Formula & Space group & Method & Remark & Result & observed \\
\hline
CrWO4 & C2/m & r²SCAN & - & maximum local magnetic moment 2.34 μB; saturation magnetisation μ_0M_s 0.00 T; energy change from FM to the most stable non-FM ordering -38 meV per magnetic atom & - \\
CoS & P42/mnm & r²SCAN & - & maximum local magnetic moment 2.12 μB; saturation magnetisation μ_0M_s 0.00 T; energy change from FM to the most stable non-FM ordering -202.5 meV per magnetic atom & - \\
V7Ti2O11 & P1 & r2SCAN+U & - & maximum local magnetic moment 2.14 μB; saturation magnetisation μ_0M_s 0.17 T; energy change from FM to the most stable non-FM ordering -263 meV per magnetic atom & - \\
Y3Pa2Ir2 & C2 & r²SCAN & - & maximum local magnetic moment 0.57 μB; saturation magnetisation μ_0M_s 0.13 T; magnitude of the spin polarisation of the Fermi-level density of states 20 % & - \\
Pt3NdSi2 & Imma & r²SCAN & 4f moments left out & maximum local magnetic moment 0.14 μB; saturation magnetisation μ_0M_s 0.03 T; magnitude of the spin polarisation of the Fermi-level density of states 5 %; energy change from FM to the most stable non-FM ordering 11 meV per magnetic atom & - \\
half-Heusler FeTiSb & - & r²SCAN & - & maximum local magnetic moment 2.04 μB; saturation magnetisation μ_0M_s 0.21 T; magnitude of the spin polarisation of the Fermi-level density of states 84 % & - \\
CsCoFeO4 & I-4 & r²SCAN & - & maximum local magnetic moment 3.73 μB; saturation magnetisation μ_0M_s 0.82 T & - \\
Cr2ScRb4F12 & Imma & r2SCAN+U & - & maximum local magnetic moment 3.10 μB; saturation magnetisation μ_0M_s 0.00 T; energy change from FM to the most stable non-FM ordering -5 meV per magnetic atom & - \\
CoTiH6 & F-43m & r²SCAN & - & maximum local magnetic moment 0.29 μB; saturation magnetisation μ_0M_s 0.00 T; magnitude of the spin polarisation of the Fermi-level density of states 0.0 %; energy change from FM to the most stable non-FM ordering -6 meV per magnetic atom & - \\
NdCu3FeTi3O12 & R-3 & r2SCAN+U & 4f moments left out & maximum local magnetic moment 3.99 μB; saturation magnetisation μ_0M_s 0.11 T; energy change from FM to the most stable non-FM ordering -26 meV per magnetic atom & - \\
NiCsF3 & Pm-3m & r2SCAN+U & - & maximum local magnetic moment 1.77 μB; saturation magnetisation μ_0M_s 0.00 T; energy change from FM to the most stable non-FM ordering -50 meV per magnetic atom & NiCsF3 (P63/mmc): ordered moment 2.26 μB (for Ni, neutron diffraction); NiCsF3 (phase not stated): saturation moment per atom 0.12 μB (4.2 K, not the form ordering near 2.7 K) \\
ReNaO3 & P-1 & r²SCAN & - & maximum local magnetic moment 0.79 μB; saturation magnetisation μ_0M_s 0.00 T; energy change from FM to the most stable non-FM ordering -5 meV per magnetic atom & - \\
Hf3Mn2O8 & R-3m & GGA-PBE & - & maximum local magnetic moment 3.86 μB; saturation magnetisation μ_0M_s 0.00 T; energy change from FM to the most stable non-FM ordering -40 meV per magnetic atom & - \\
Zr3La2Si4 & P21/c & r²SCAN & - & maximum local magnetic moment 0.14 μB; saturation magnetisation μ_0M_s 0.03 T; magnitude of the spin polarisation of the Fermi-level density of states 14 %; energy change from FM to the most stable non-FM ordering 1 meV per magnetic atom & - \\
CoCuBi4O8 & P2/c & r²SCAN & the magnetic order is undecided & maximum local magnetic moment 0.92 μB; saturation magnetisation μ_0M_s 0.00 T; energy change from FM to the most stable non-FM ordering 0.0 meV per magnetic atom & - \\
CrSe2 & P-3m1 & r2SCAN+rVV10 & - & maximum local magnetic moment 2.65 μB; saturation magnetisation μ_0M_s 0.44 T; magnitude of the spin polarisation of the Fermi-level density of states 53 % & - \\
Fe4MnTiSi2 & P4/mmm & r²SCAN & - & maximum local magnetic moment 2.79 μB; saturation magnetisation μ_0M_s 0.00 T; magnitude of the spin polarisation of the Fermi-level density of states 0.0 %; energy change from FM to the most stable non-FM ordering -10.8 meV per magnetic atom & - \\
Ni4FeLu & P-6m2 & r²SCAN & - & maximum local magnetic moment 2.93 μB; saturation magnetisation μ_0M_s 0.65 T; magnitude of the spin polarisation of the Fermi-level density of states 59 %; energy change from FM to the most stable non-FM ordering 42 meV per magnetic atom & - \\
orthorhombic NiMnGe & Pnma & r2SCAN+rVV10 & - & maximum local magnetic moment 3.47 μB; saturation magnetisation μ_0M_s 0.98 T; magnitude of the spin polarisation of the Fermi-level density of states 14 %; energy change from FM to the most stable non-FM ordering 17 meV per magnetic atom & - \\
delafossite CrAgO2 & - & r2SCAN+U & - & maximum local magnetic moment 2.44 μB; energy change from FM to the most stable non-FM ordering -3 meV per magnetic atom & - \\
OsY2Si2 & C2/m & r²SCAN & - & maximum local magnetic moment 0.07 μB; saturation magnetisation μ_0M_s 0.02 T; magnitude of the spin polarisation of the Fermi-level density of states 48 %; energy change from FM to the most stable non-FM ordering 5 meV per magnetic atom & - \\
Mn3CoS4 & Pm & r²SCAN & - & maximum local magnetic moment 4.12 μB; saturation magnetisation μ_0M_s 0.14 T; energy change from FM to the most stable non-FM ordering -195 meV per magnetic atom & - \\
CoNa2S2 & Ibam & HSE & - & maximum local magnetic moment 2.45 μB; saturation magnetisation μ_0M_s 0.00 T; energy change from FM to the most stable non-FM ordering -85 meV per magnetic atom & - \\
Sc2Al & P-62m & r²SCAN & the magnetic order is undecided & maximum local magnetic moment 0.30 μB; saturation magnetisation μ_0M_s 0.19 T; magnitude of the spin polarisation of the Fermi-level density of states 8 %; energy change from FM to the most stable non-FM ordering 2 meV per magnetic atom & - \\
MnK2O4 & Cmcm & r2SCAN+U & the magnetic order is undecided & maximum local magnetic moment 0.82 μB; saturation magnetisation μ_0M_s 0.09 T; energy change from FM to the most stable non-FM ordering 0.0 meV per magnetic atom & - \\
Ni3CdCs4F12 & R-3m & r2SCAN+U & - & maximum local magnetic moment 1.75 μB; saturation magnetisation μ_0M_s 0.00 T; energy change from FM to the most stable non-FM ordering -1 meV per magnetic atom & - \\
Fe4YBaO7 & P1 & r2SCAN+U & - & maximum local magnetic moment 3.72 μB; saturation magnetisation μ_0M_s 0.06 T; energy change from FM to the most stable non-FM ordering -56 meV per magnetic atom & - \\
CoLa2O4 & Ibam & r2SCAN+U & the magnetic order is undecided & maximum local magnetic moment 2.49 μB; saturation magnetisation μ_0M_s 0.26 T; energy change from FM to the most stable non-FM ordering 0.0 meV per magnetic atom & CoLa2O4 (Cmce): ordered moment 2.9 μB (for Co) \\
MoO3H3 & R3c & r2SCAN+U+rVV10 & - & maximum local magnetic moment 1.78 μB; saturation magnetisation μ_0M_s 0.00 T; energy change from FM to the most stable non-FM ordering -4 meV per magnetic atom & - \\
GdAg2 & I4/mmm & r2SCAN+rVV10 & - & maximum local magnetic moment 7.14 μB; saturation magnetisation μ_0M_s 0.00 T; magnitude of the spin polarisation of the Fermi-level density of states 0.0 %; energy change from FM to the most stable non-FM ordering -13 meV per magnetic atom & - \\
PtPdNi6 & P-6m2 & GGA-PBE & - & maximum local magnetic moment 0.77 μB; saturation magnetisation μ_0M_s 0.58 T; magnitude of the spin polarisation of the Fermi-level density of states 85 %; energy change from FM to the most stable non-FM ordering 64 meV per magnetic atom & - \\
Li2CoSnS4 & Pc & r²SCAN & - & maximum local magnetic moment 2.36 μB; saturation magnetisation μ_0M_s 0.00 T; energy change from FM to the most stable non-FM ordering -1 meV per magnetic atom & - \\